Simulation summary

| Crystal | Symmetry | Case | Method | Cell volume per atom [A^3/atom] | experimental value |
|---|---|---|---|---|---|
| beryllium telluride | P42/mnm, tetragonal | at 4 GPa | hybrid DFT (HSE06) | 22 | - |
| Lu2Zn17 | P63/mmc, hexagonal | - | DFT (r2SCAN) | 15 | Lu2Zn17 (R-3m): volume = 15.85 Å³/atom (diffraction) |
| Ba3CeO9U2 | P3m1, trigonal | - | r2SCAN+U | 18 | - |
| Os2Si | C2/m, monoclinic | - | DFT (r2SCAN) | 14 | - |
| H2S2Sr | P-3m1, trigonal | - | r2SCAN+D3(BJ) | 22 | - |
| La2Pb3Pt | Imm2, orthorhombic | - | PET-OMAD-S (machine-learned potential) | 30 | - |
| beta-cristobalite silicon(IV) oxide | I-42d, tetragonal | +1% uniaxial strain along [100] | PET-OMat-S+D3(BJ) (machine-learned potential) | 15 | unstrained SiO2 (P3221): volume = 12.57 Å³/atom (diffraction) |
| Au4YZnZr2 | R-3m, rhombohedral | - | MACE-MPA-0 (machine-learned potential) | 21 | - |
| SiSe2 | P21/c | - | r2SCAN+rVV10 | 28 | SiSe2 (Ibam): volume = 28.28 Å³/atom (diffraction) |
| Au5Ta | P4/mmm, tetragonal | +0.75% uniaxial strain along [100] | DFT (r2SCAN) | 18 | - |
| Ag7Ir | Fm-3m, cubic | -1.5% biaxial strain in the (001) plane | CHGNet 0.3.0 (machine-learned potential) | 17 | - |
| GeIr2Mg | P4/mmm, tetragonal | - | DFT (r2SCAN) | 14 | - |
| scandium monoselenide | F-43m, cubic | - | vdW-DF-cx | 27 | ScSe (Fm-3m): volume = 20.09 Å³/atom (diffraction) |
| PdV5 | P4/mmm, tetragonal | - | DFT (PBEsol) | 13 | - |
| F6NaRhZn | P-31c, trigonal | - | DFT (r2SCAN) | 13 | - |
| Lu2S2Te | Immm | - | DFT (PBEsol) | 27 | - |